α-Bi2O3: theory against experiment

### Bulk modulus
| source | value | notes |
|---|---|---|
| r²SCAN+rVV10 | 68 GPa | calculated |
| r²SCAN+D4 | 62 GPa | calculated |
| r²SCAN+U | 55 GPa | calculated |
| r²SCAN | 54 GPa | calculated |
| GGA-PBEsol | 65 GPa | calculated |
| experiment | 85.4 GPa | alpha, monoclinic, powder, 300 K, high-pressure synchrotron XRD |

### Static dielectric constant
| source | value | notes |
|---|---|---|
| r²SCANh | 29.9 | calculated |
| GGA-PBEsol | 34.24 | calculated |
| r²SCAN | 31.85 | calculated |
| r²SCAN+rVV10 | 32.6 | calculated |
| experiment | 18.2 | 298 K, at 2 MHz |

### Cohesive energy
| source | value | notes |
|---|---|---|
| r²SCAN+rVV10 | 4.07 eV/atom | calculated |
| diffusion Monte Carlo, on the r²SCAN structure | 3.82 eV/atom | calculated |
| r²SCAN | 3.9 eV/atom | calculated |
| RPA, on the r²SCAN structure | 3.78 eV/atom | calculated |
| GGA-PBE | 4.01 eV/atom | calculated |
| experiment | 1735.6 kJ/mol, or 3.5977 eV per atom | 298 K, standard enthalpy of atomisation |
| experiment | 3.61 eV per atom | heats of formation |

### Heat capacity at 300 K
| source | value | notes |
|---|---|---|
| r²SCAN, quasi-harmonic to first order, at constant pressure, with the electrons' part, if any | 108 J/(K mol Bi2O3) | calculated |
| r²SCAN+rVV10, quasi-harmonic to first order, at constant pressure, with the electrons' part, if any | 108 J/(K mol Bi2O3) | calculated |
| experiment | 27.2 cal/(mol K) | heat capacity, 298 K |

### Band gap
| source | value | notes |
|---|---|---|
| PBE0 | 4.26 eV | calculated |
| r²SCAN | 2.76 eV | calculated |
| HSE | 3.37 eV | calculated |
| mBJ, on the r²SCAN structure | 3.27 eV | calculated |
| MS2 | 2.34 eV | calculated |
| TASK, on the r²SCAN structure | 3.52 eV | calculated |
| r²SCAN+D4 | 2.71 eV | calculated |
| GW (G0W0 from HSE06) | 3.48 eV | calculated |
| GW (G0W0 from PBEsol) | 3.09 eV | calculated |
| DFT-LDA | 2.21 eV | calculated |
| PBE0, on the r²SCAN structure | 4.06 eV | calculated |
| PBE+D3(BJ) | 2.28 eV | calculated |
| PBE+D4 | 2.16 eV | calculated |
| GGA-PBE | 2.30 eV | calculated |
| experiment | 2.85 eV | α, monoclinic |

### Volume
| source | value | notes |
|---|---|---|
| PET-OMATPES (a learned potential that was trained on r²SCAN), at its own relaxed structure and not DFT's | 16.42 Å³/atom | calculated |
| revPBE | 18.3 Å³/atom | calculated |
| SevenNet-l3i5 (machine-learned potential) | 17.13 Å³/atom | calculated |
| AM05 | 16.59 Å³/atom | calculated |
| HSE | 17.05 Å³/atom | calculated |
| GGA-PBEsol | 16.23 Å³/atom | calculated |
| PBE0 | 17.02 Å³/atom | calculated |
| MACE-MPA-0 (a learned potential that was trained on PBE), at its own relaxed structure and not DFT's | 17.24 Å³/atom | calculated |
| PET-MAD (a learned potential that was trained on r²SCAN), at its own relaxed structure and not DFT's | 16.67 Å³/atom | calculated |
| GGA-PBE | 17.33 Å³/atom | calculated |
| vdW-DF3-opt2 | 16.52 Å³/atom | calculated |
| DFT-LDA | 15.68 Å³/atom | calculated |
| r²SCAN | 16.7 Å³/atom | calculated |
| MS2 | 16.34 Å³/atom | calculated |
| experiment | 16.47 Å³/atom | diffraction |
| experiment | 16.51 Å³/atom | diffraction |